CuCdAlTe3 in Cm
functional: AMSET without the carriers' screening of phonons (r²SCAN's bands fitted to HSE06's, with spin-orbit coupling)
n-type Seebeck coefficient S (10¹⁹ cm⁻³, 600 K, AMSET): -178 μV/K
polar optical phonon scattering rate of electrons in the pure crystal at 600 K: 46.1 per ps
POP share of the total electron scattering rate at 600 K (pure crystal): 92 %

chalcopyrite ZnSiAs2 in I-42d
functional: HSE06
phonon thermal conductivity along a at 300 K from the BTE with HSE06 force constants: 21.24 W/m·K
HSE06-BTE κl ∥ b at 300 K: 21.24 W/m·K
HSE06 κph(300 K) along the crystallographic c axis from the Peierls–Boltzmann equation: 20.70 W/m·K
phonon mean free path at which the normalized cumulative κL reaches 0.5 (BTE with HSE06, T = 300 K): 271.6 nm
isotopically pure mean κL at 300 K (HSE06, BTE): 21.85 W/m·K
relative contribution of four-phonon processes to the scattering of heat-carrying modes at 300 K, from the Boltzmann transport equation with HSE06: 9.1 %
experimental value: thermal conductivity 14 W/(m K) (300 K), thermal conductivity 0.14 W/(cm K) (300 K)

CuIn3P2S2 in P-4m2
functional: DD-r²SCANH with spin-orbit coupling
computed E_gap: 0.9 eV

melt-quenched amorphous Te33.33O66.67 (at.%), point defect H_{i}, mean across sites
functional: r2SCAN
remark: the same calculation in HSE06 failed its lab check; a learned potential made the glass
(+/0) donor level above the valence band: 2.43 eV
acceptor ionization energy (0/−): 1.54 eV
(+/−) transition level above the valence band: 1.98 eV

marcasite iron(II) disulfide in Pnnm, #58, point defect N_{S}
functional: r²SCAN with HSE06 band edges
zero-phonon line for electron capture in charge state 0: 1.19 eV
relaxation energy E_rel (electron capture, initial charge 0): 0.25 eV
mean phonon energy ħω for electron capture at q = 0: 38 meV
lower-bound estimate of the Huang–Rhys parameter S for electron trapping in charge state 0: 6.5
classical energy barrier to non-radiative electron capture by the defect in charge state 0: 0.90 eV
PL peak position for radiative electron capture by the 0 charge state: 0.94 eV

BTa4Zn in P4/mcc, #124
functional: r2SCAN
shear modulus G: 129 GPa
modulus of elasticity in tension: 323 GPa
Poisson's coefficient ν: 0.25
density: 14.7 g/cc
incompressibility K: 215 GPa
AU: 0.32

AlGe2Ni7 in I4/mmm, #139
functional: r2SCAN
Ge 4p orbital occupancy per atom: 3.2
occupied Ge 4p band center relative to the Fermi level: -4.25 eV

Mg2O3Zn in P-3m1, #164
functional: a hybrid's calculation of manganese's light (HSE06 ΔSCF on r²SCAN+U's structure, scaled to measurement)
Mn²⁺ emission energy: 1.747 eV

wurtzite aluminum nitride, Be_{Al}–H_{i} center
functional: HSE06
binding energy Eb (Fermi energy at the valence band edge, positive = bound): 0.92 eV
binding energy Eb (Fermi energy at mid-gap, positive = bound): 1.93 eV
binding energy Eb (Fermi energy at the conduction band edge, positive = bound): -0.48 eV
binding energy Eb (neutral pair from neutral constituents, positive = bound): 4.99 eV

Co5Al2 in R-3m
functional: PBEsol
cell volume per atom: 11 Å^3/atom

AgGd3S7Si in P6_3, #173
functional: r2SCAN
E_VBM − E_VBM(opposite spin): 0.04 eV
conduction band edge splitting ΔEc between spin channels: 0.07 eV

Mg3Au7 in C2/m
functional: r2SCAN
5d-projected local density of states at the Fermi level per eV per gold atom: 0.068

Al4SSeTe2 in R3m, #160
functional: r²SCAN+D3(BJ)
cell volume per atom: 27 Å^3/atom

F6SrW in P-1, #2
functional: r²SCAN+U
dNN(W–F): 1.95 Å
dNN(Sr–F): 2.43 Å

Ba3Nb6O26Si4 in P-62m, #189, electrons
functional: HSE06+SOC
(PF/τ)_max (300 K): 15 ×10¹⁰ W/(m K² s)
(PF/τ)_max (600 K): 23 ×10¹⁰ W/(m K² s)
(PF/τ)_max (900 K): 32 ×10¹⁰ W/(m K² s)

Li4Nb3V3Sb2O16 in Cm
functional: r²SCAN+U shifted to the HSE06 gap
zero-frequency electronic refractive index: 2.30
ion-clamped dielectric constant: 5.27
index of refraction at 589 nm: 2.42
long-wavelength Δn: 0.238
refractive-index anisotropy at 589 nm: 0.618
optical absorption edge at 1 μm⁻¹ (direct transitions only): 1.80 eV

rutile germania, N_{O}–N_{O} center
functional: PBE0
remark: the host may rearrange around N_O–N_O(+4); the host may rearrange around N_O(+4)
binding energy Eb (N_{O}× + N_{O}•••• → (N_{O}–N_{O})••••, positive = bound): 3.03 eV

BiScSr in I4/mmm, #139
functional: r²SCAN+rVV10
μ_Sc: 0.55 Bohr magnetons

C6H8AgIN2 in P-1, holes
functional: HSE06+SOC
(PF/τ)_max (300 K): 9.7 ×10¹⁰ W/(m K² s)
(PF/τ)_max (600 K): 13 ×10¹⁰ W/(m K² s)
(PF/τ)_max (900 K): 14 ×10¹⁰ W/(m K² s)

IrMn2Sc3Sn3 in Amm2, #38
functional: PET-OMat-S (machine-learned potential)
cell volume per atom: 20 Å^3/atom

barium digermanate (BaGe2O5) in Cmce, #64, point defect Ba_{i}
functional: r²SCAN with HSE06 band edges
unpaired electron number in the q = +2 state: 0.00
unpaired electron number in the q = +1 state: 1
unpaired electron number in the q = 0 state: 0.00

CoNiP2Sr in I-4m2, #119, (100) face, 3.8 Å thick film
functional: HSE06
maximum local spin moment: 1.285 Bohr magnetons

ordered Hf0.5Zr2.5Ru2 in P4/mmm, #123, point defect Pt_{Ru} (site 1 of 2), Pt doping level: 25%
functional: TPSS
N(E) within ~0.4 eV of EF: 0.703 states/eV per atom

ZrCuSiAs-type AsLaMnO
functional: HSE06
computed E_gap: 1.7 eV
experimental value: band gap 1.1 eV (ZrCuSiAs type, approximate value)

CHf3N3Nb in Pm-3m, #221
functional: PBEsol
formation energy per atom: -1.5 eV atom⁻¹

Sn3Ge4Se2Te5 in Cm, neutral Sn-on-Se antisite (next to 3 Ge and 3 Sn), 42-atom cell, from the pure elements
functional: HSE06
remark: doubtful: it includes the strain energy of another functional's geometry
defect formation energy: 1.7 eV

SrMgNiH4 in P213, Sr vacancy, in equilibrium with the phases into which the crystal would decompose
functional: r²SCAN with HSE06 band edges
formation energy (charge -1, Fermi level at VBM): 4.31 eV
formation energy (charge -2, Fermi level at VBM): 5.47 eV

C3Hf4N in Pm-3m, #221
functional: r2SCAN
elastic constant C11: 548 GPa
elastic constant C12: 111 GPa
elastic constant C44: 200 GPa

Ag2Hg5V in I4/mmm, #139
functional: HSEsol
net spin moment: 0.4 μB/atom

BiHInRb in P3m1, #156
functional: MACE-MPA-0 (machine-learned potential)
bulk modulus K: 20 GPa

beryllium telluride (BeTe) in F-43m, #216, (110) face
functional: r2SCAN
surface ionization energy: 5.5 eV

ClFe3Na2O14P4Rb in C2/c, #15
functional: HSE06
maximum absolute site-projected moment within Fe spheres: 3.46 Bohr magnetons